Simulation summary

Formula	Symmetry	Case	experimental value	Theory	Remark	Result
hexagonal ReKN2	P63/mmc	-	-	DFT (r2SCAN)	-	density 8.80 g/cm³; energy above competing phases 77 meV/atom; cohesive energy 4.80 eV/atom
tetragonal Sr3BaF4Cl4	I4mm	-	-	PBE+D3(BJ)	doubtful: it includes the strain energy of another functional's geometry	formation energy -3.39 eV per atom
LaBiO3	Pnma	-	-	r2SCAN+rVV10	-	density 8.05 g/cm³; energy above competing phases 128 meV/atom; cohesive energy 5.52 eV/atom
orthorhombic MnTl2CsS4	Amm2	-	-	DFT (PBE)	-	density 4.81 g/cm³; cohesive energy 3.19 eV/atom; states at Fermi level 0.07 per eV per atom
orthorhombic CuTb2KSe4	Cmcm	-	-	DFT (PBE)	-	density 5.82 g/cm³; energy above competing phases -12 meV/atom
tetragonal OsCs2O4	I-42d	-	-	DFT (r2SCAN)	-	density 4.59 g/cm³; energy above competing phases 56 meV/atom; cohesive energy 4.47 eV/atom
Rb3Lu(O2)3	P63/m	-	-	DFT (r2SCAN)	-	net magnetic moment 0.00 μB per atom
cubic Tc2MoSi	Fm-3m	-	-	DFT (r2SCAN)	-	resistivity at 300 K of a square wire 8 nm wide in r2SCAN 43.6 μΩ cm
trigonal ReV2BaO8	P-3m1	-	-	DFT (r2SCAN)	-	calculated least direct gap 0.93 eV
zinc-blende GaSb	F-43m	+2% biaxial strain in the (001) plane, other dimensions held	GaSb (F-43m): highest zone-centre phonon = 226 cm⁻¹ (by Raman scattering, on a bulk sample)	PET-MAD-S 1.6 (machine-learned potential)	without LO-TO splitting	highest zone-center phonon frequency 210 cm⁻¹
YLi2B2C	I4/mmm	-	-	PET-OMat-S (machine-learned potential)	-	bulk modulus 80 GPa
magnesite (MgCO3)	R-3c	+0.5% biaxial strain in the (0001) plane	-	DFT (PBEsol)	-	strain normal to the (0001) plane -0.397 %
Ag2Te	P212121	-	-	DFT (PBE)	-	net magnetic moment 0.00 μB per atom
LuMoN3	Pna21	-	-	r2SCAN+rVV10	-	formation energy -1.11 eV per atom
cubic CdMg3Te4	P-43m	-	-	PBE+D3	doubtful: it includes the strain energy of another functional's geometry	energy of mixing from CdTe and MgTe in the F-43m structure -0.980 meV/atom
HgV2O6	C2/m	-	-	the Bethe-Salpeter equation (on r2SCAN's bands)	-	binding energy of the lowest singlet exciton by the Bethe-Salpeter equation 0.441 eV; height of the first bright exciton above the lowest singlet 100 meV; total oscillator strength of the first bright exciton 0.27 per nm³; height of the lowest singlet exciton above the lowest triplet 227.8 meV
tetragonal Al2Pt2La	I4/mmm	-	-	DFT (r2SCAN)	-	density 9.83 g/cm³; energy above competing phases -38 meV/atom; cohesive energy 5.70 eV/atom; states at Fermi level 0.62 per eV per atom
D022-TiGa3	I4/mmm	-0.5% biaxial strain in the (001) plane	-	DFT (r2SCAN)	-	density of states within about 0.2 eV of the Fermi level 0.322 states/eV per atom; mean Fermi velocity 6.182 10⁵ m/s; energy relative to the unstrained cell 0.624 meV/atom; mean in-plane stress, positive in tension -1.388 GPa
rhombohedral TiBaO3	R3m	under uniaxial strain of +3% in the [0001] direction	unstrained TiBaO3 (P4mm): smallest direct gap = 3.05 eV (298 K, optical absorption)	DFT (r2SCAN)	-	calculated smallest direct gap 3.346 eV
cubic AlIr2Sc	Fm-3m	wavelength: 633, thickness: 10	-	PBEsol, from the optical spectrum	-	plasma energy of the free electrons 1.81 eV
monoclinic RuPSe	P21/c	-	density = 7.14 g/cm³ (arsenopyrite type, 298 K, X-ray density)	DFT (r2SCAN)	-	density 7.12 g/cm³; cohesive energy 4.61 eV/atom
LiI	Fm-3m	at 1 GPa	LiI (Fm-3m) at ambient pressure: band gap = 5.9 eV	HSE06@PBE	-	calculated band gap 5.28 eV
orthorhombic CdAu2La2Ca4	Immm	-	-	DFT (r2SCAN)	-	density 5.53 g/cm³; energy above competing phases 58 meV/atom; cohesive energy 3.15 eV/atom; states at Fermi level 0.99 per eV per atom
delta-CuTi	-	-	CuTi (P4/nmm): formation enthalpy = -22.2 kJ/mol (powder, calorimetry)	DFT (LDA)	-	formation energy -0.05 eV per atom